Calculated properties

Formula	Symmetry	System	Theory	Result	measured
NaTiS2	R-3m	-	PBEsol	lowest optical phonon at the zone centre (negative if imaginary) 151.8 cm⁻¹; mean linear thermal expansion coefficient at 300 K 16.71 10⁻⁶/K; thermal expansion coefficient across the c axis at 300 K 17.62 10⁻⁶/K; thermal expansion coefficient along the c axis at 300 K 14.88 10⁻⁶/K; mean Grüneisen parameter at 300 K 1.544; heat capacity at constant pressure at 300 K 94.28 J/(mol K)	-
C54 TiSi₂	-	-	PET-OMAD-S (machine-learned potential)	lowest optical phonon at the zone centre (negative if imaginary) 162.4 cm⁻¹; mean linear thermal expansion coefficient at 300 K 10.41 10⁻⁶/K; mean Grüneisen parameter at 300 K 1.631; heat capacity at constant pressure at 300 K 65.70 J/(mol K); entropy at 298.15 K 63.60 J/(mol K)	linear thermal expansion coefficient = 10 10⁻⁶/K, heat capacity = 65.5 J/(mol K) (298.15 K), standard entropy = 61.1 J/(mol K) (orthorhombic, 298 K)
tetragonal O8 Rb3 V1	I4̄2m, #121	-	PBEsol	lowest optical phonon at the zone centre (negative if imaginary) 37.94 cm⁻¹; mean electronic relative permittivity 2.995; mean linear thermal expansion coefficient at 300 K 36.33 10⁻⁶/K; mean Grüneisen parameter at 300 K 1.698; heat capacity at constant pressure at 300 K 252.4 J/(mol K); entropy at 298.15 K 332.3 J/(mol K)	-
perovskite KTaO₃	-	P = 6 GPa	PBEsol	lowest optical phonon at the zone centre (negative if imaginary) 119.3 cm⁻¹; mean linear thermal expansion coefficient at 300 K 3.652 10⁻⁶/K; mean Grüneisen parameter at 300 K 0.944; heat capacity at constant pressure at 300 K 99.90 J/(mol K); entropy at 298.15 K 106.20 J/(mol K)	KTaO3 (Pm-3m) at ambient pressure: heat capacity = 100 J/(mol K) (powder, 303.15 K, differential scanning calorimetry); KTaO3 (cubic perovskite, Pm-3m) at ambient pressure: linear thermal expansion coefficient = 6.7 10⁻⁶/K (single crystal), Grüneisen parameter = 1.4 (298 K)